Calculated properties

In the lab, Co3Mo (P63/mmc) shows a formation enthalpy of -21.2 kJ/mol, or -0.05493 eV/atom (298 K, solid-electrolyte emf data). We ran PBEsol on D019 Co3Mo in P63/mmc and found that its formation energy is -0.10 eV/atom.
We ran SevenNet-l3i5 (machine-learned potential) on CdSnPb2Te4 in C2/m and found that its formation energy is -0.36 eV/atom.
When CoSeO3·H2O in P21/c is calculated with r2SCAN+U+rVV10, the formation energy is -1.09 eV/atom.
When Zr4PdTe8 in P-3m1 is calculated with r2SCAN, the formation energy is -0.98 eV/atom.
When GaB5N3Sb3 in Cm is calculated with PBEsol, the formation energy is -0.04 eV/atom.
When Li5H4F in R-3m is calculated with SevenNet-l3i5 (machine-learned potential), the formation energy is -0.89 eV/atom.
When Al2Sr2Si2P5N in P1 is calculated with r2SCAN, the formation energy is -0.82 eV/atom.
When Ga2Pd3Ba3SiGe6 in Fmm2 is calculated with PET-OMAD-S (machine-learned potential), the formation energy is -0.61 eV/atom.
When PtFe4Cr in F-43m is calculated with mBEEF, the formation energy is 0.09 eV/atom.
When GeO2 (P3121) is measured, the formation enthalpy is -131.7 kcal/mol (quartz type). We ran r2SCAN on hexagonal GeO2 and found that its formation energy is -1.71 eV/atom.
We ran r2SCAN on CaPd7 in Fm-3m and found that its formation energy is -0.28 eV/atom.
When PdS2F in C2221 is calculated with MS-PBEl, the formation energy is -0.47 eV/atom.